Crystal	Symmetry	System	Theory	Result	measured
tetragonal Ti2CuAl	P4/mmm, tetragonal	-	PBEsol	a-axis length 2.801 Å; c-axis lattice parameter 7.509 Å; ρ 5.251 g/cc; mean distance to the closest neighbouring atom 2.695 Å	-
HfZrSi2O8	Pmm2	at 7.5 GPa	PBEsol	a-axis length 3.093 Å; unit-cell parameter b 3.502 Å; c-axis lattice parameter 10.60 Å; ρ 6.563 g/cc; mean distance to the closest neighbouring atom 1.868 Å	-
tetragonal Fe2RhNi	P4/mmm, tetragonal	uniaxially strained by +1.5% along [001]	PBE	a-axis length 3.004 Å; c-axis lattice parameter 11.17 Å; ρ 9.004 g/cc; mean distance to the closest neighbouring atom 2.525 Å; minimum distance from Fe to its nearest neighbors 2.470 Å; maximum distance from Fe to its first-shell neighbors 2.612 Å	-
cubic MgO	Fm-3m, cubic	pressure: 9 GPa	PBEsol	a-axis length 4.145 Å; ρ 3.760 g/cc; mean distance to the closest neighbouring atom 2.072 Å; minimum distance from Mg to its nearest neighbors 2.072 Å; maximum distance from Mg to its first-shell neighbors 2.072 Å; volume strain ε_V -5.011 %	MgO (magnesia, Fm-3m) at ambient pressure: density 3.58 g/cm³; MgO (periclase, Fm-3m) at ambient pressure: a = 4.2 Å (fully sintered)
monoclinic B2NP	Cm, monoclinic	uniaxially strained by +1.5% along [010]	r2SCAN+D3(BJ)	a-axis length 5.727 Å; unit-cell parameter b 2.799 Å; c-axis lattice parameter 4.944 Å; ρ 2.851 g/cc; mean distance to the closest neighbouring atom 1.623 Å; minimum distance from N to its nearest neighbors 1.532 Å	-
hexagonal Li2AgNbO4	P-6m2, hexagonal	-	PBEsol	a-axis length 3.502 Å; c-axis lattice parameter 9.589 Å; ρ 4.542 g/cc; mean distance to the closest neighbouring atom 1.991 Å	-
cubic Rb2SnBr6	-	-	PBEsol	a-axis length 10.63 Å; ρ 4.256 g/cc; mean distance to the closest neighbouring atom 2.870 Å	a = 10.678 Å (powder X-ray diffraction)
In3GaO6	R3	Al substituting for Ga, 1 in 4	PBE	a-axis length 5.439 Å; c-axis lattice parameter 14.40 Å; average distance from the impurity site to the 6 nearest atoms 1.983 Å; ΔV/V (per-atom volumes) -0.874 %	-
hexagonal TaWMoP3	P-6, hexagonal	-	PBEsol	a-axis length 5.618 Å; c-axis lattice parameter 3.206 Å; ρ 10.49 g/cc; mean distance to the closest neighbouring atom 2.457 Å	-
rorisite (CaFCl)	P4/nmm, tetragonal	-1.5% biaxial strain parallel to (001)	PBEsol	a-axis length 3.794 Å; c-axis lattice parameter 6.897 Å; ρ 3.163 g/cc; mean distance to the closest neighbouring atom 2.518 Å; minimum distance from Ca to its nearest neighbors 2.326 Å; maximum distance from Ca to its first-shell neighbors 2.326 Å	unstrained CaFCl (P4/nmm): a = 3.894, c = 6.818 Å
tetragonal BaCu2Se2	I4/mmm, tetragonal	-0.5% biaxial strain parallel to (001)	r2SCAN	a-axis length 4.021 Å; c-axis lattice parameter 13.24 Å; ρ 6.554 g/cc; mean distance to the closest neighbouring atom 2.676 Å; minimum distance from Se to its nearest neighbors 2.501 Å; maximum distance from Se to its first-shell neighbors 2.501 Å	unstrained BaCu2Se2 (I4/mmm): a = 4.04, c = 13.185 Å (diffraction)
MnP-type PtSi	-	-1.5% biaxial strain parallel to (001)	PBEsol	a-axis length 5.501 Å; unit-cell parameter b 3.553 Å; c-axis lattice parameter 6.003 Å; ρ 12.63 g/cc; mean distance to the closest neighbouring atom 2.416 Å; minimum distance from Si to its nearest neighbors 2.416 Å	PtSi (Pnma): a = 5.595, b = 3.603, c = 5.932 Å (diffraction, on the paper's own axes); unstrained PtSi (orthorhombic, Pnma): density 12.47 g/cm³
L12 Zr3Al	-	pressure: 2 GPa	PBEsol	a-axis length 4.303 Å; ρ 6.266 g/cc; mean distance to the closest neighbouring atom 3.043 Å; minimum distance from Zr to its nearest neighbors 3.043 Å; maximum distance from Zr to its first-shell neighbors 3.043 Å; volume strain ε_V -1.792 %	Zr3Al (Cu3Au type, Pm-3m) at ambient pressure: a = 4.372 Å; Zr3Al (Pm-3m) at ambient pressure: density 5.971 g/cm³ (X-ray density)
tetragonal Hf2Pd	I4/mmm, tetragonal	+0.5% biaxial strain parallel to (001)	PBEsol	a-axis length 3.275 Å; c-axis lattice parameter 10.56 Å; ρ 13.58 g/cc; mean distance to the closest neighbouring atom 2.854 Å; minimum distance from Pd to its nearest neighbors 2.854 Å; maximum distance from Pd to its first-shell neighbors 2.854 Å	unstrained Hf2Pd (C11b, I4/mmm): a = 3.251, c = 11.061 Å
Mn2CdSi	P4/mmm	-	PBEsol	a-axis length 2.729 Å; c-axis lattice parameter 7.183 Å	-
wurtzite ZnS	P63mc	at 5 GPa	PBEsol	a-axis length 3.711 Å; c-axis lattice parameter 6.104 Å; ρ 4.446 g/cc; mean distance to the closest neighbouring atom 2.278 Å; minimum distance from S to its nearest neighbors 2.278 Å; maximum distance from S to its first-shell neighbors 2.279 Å	ZnS (wurtzite 2H, P63mc) at ambient pressure: density 4.09 g/cm³ (X-ray density); ZnS (wurtzite, P63mc) at ambient pressure: a = 3.81, c = 6.23 Å